{"compound": "Be1 Mg1 O2", "space_group": "P3121, No. 152", "method": "r2SCAN meta-GGA", "electronic permittivity by r2SCAN": 2.93}
{"compound": "Ba1 O1", "space_group": "R3m, No. 160", "method": "r2SCAN, of the electrons alone, at long wavelengths", "refractive index": 1.987, "birefringence": 0.016, "experiment": "Ba1 O1 (rock-salt, Fm-3m): refractive index 1.98 (at 589 nm)"}
{"compound": "RbNa2BO3", "space_group": "Pmmn", "method": "r2SCAN+rVV10", "density [g/cm³]": 2.46, "energy above competing phases [meV/atom]": 222, "cohesive energy [eV/atom]": 4.52}
{"compound": "Ge1 Li1 Zn1", "space_group": "P63mc, No. 186", "method": "DFT (PBEsol)", "lowest optical phonon at the zone centre (negative if imaginary) [cm⁻¹]": 52.46, "resistivity from phonons at 300 K (in the basal plane) [μΩ cm]": 31.20, "resistivity from phonons at 300 K (along c) [μΩ cm]": 15.73, "electron-phonon coupling constant λ": 0.838, "electrons' mean free path at 300 K [nm]": 5.440}
{"compound": "SnSiGeO6", "space_group": "P1", "system": "+2.4% biaxial strain in the (010) plane", "method": "DFT (PBEsol)", "calculated band gap [eV]": 2.94}
{"compound": "TeO2", "space_group": "P41212", "method": "r2SCAN meta-GGA", "volume [Å³/atom]": 17.5, "experiment": "TeO2 (P212121): volume 15.23 Å³/atom (diffraction)"}
{"compound": "Ag1 Cd1 K1 Te2", "space_group": "I-4m2, No. 119", "method": "r2SCAN meta-GGA", "density [g/cm³]": 5.40, "energy above competing phases [meV/atom]": 13, "cohesive energy [eV/atom]": 2.54}
{"compound": "Cr1 O2 Sr1", "space_group": "P4/mmm, No. 123", "method": "r2SCAN+U+rVV10", "density [g/cm³]": 5.29, "energy above competing phases [meV/atom]": 28}
{"compound": "Bi1 Sb1 Te3", "space_group": "R3m, No. 160", "system": "freestanding sheet, 3 layers", "method": "CHGNet 0.3.0+D3(BJ) (machine-learned potential)", "cleavage energy [J/m2]": 0.38}
{"compound": "half-Heusler LiZnAs", "method": "QSGW with the vertex", "band gap by QSGW with the vertex [eV]": 1.90, "least direct gap by QSGW with the vertex [eV]": 1.90, "experiment": "band gap 1.51 eV, band gap 1.51 eV (300 K, optical absorption edge)"}
{"compound": "γ-GeSe", "method": "r2SCAN+D4, averaged at 300 K", "mean hole mass [mₑ]": 0.54}
{"compound": "Hg1 Pb1 Rh1", "space_group": "P4/mbm, No. 127", "method": "r2SCAN+rVV10", "net moment [μB/atom]": 0.00}
{"compound": "GaAl3Sb2As2", "space_group": "P-4m2", "method": "DFT (PBEsol)", "lowest optical phonon at the zone centre (negative if imaginary) [cm⁻¹]": 48.80}
{"compound": "As2 Ga4 P1 Sb1", "space_group": "P-42m, No. 111", "method": "mBJ", "hole mass (harmonic mean over directions) [m_e]": 0.181}
{"compound": "Ag2 Na1", "space_group": "Fd-3m, No. 227", "method": "r2SCAN meta-GGA", "density of states within about 0.2 eV of the Fermi level [states/eV per atom]": 0.279, "Drude plasma energy (mean over directions) [eV]": 6.086, "resistivity times mean free path, ρλ (mean over directions) [10⁻¹⁶ Ω m²]": 13.85}
{"compound": "Ti3FeBe3Si2", "space_group": "P-62m", "method": "DFT (PBE)", "volume [Å³/atom]": 12.5}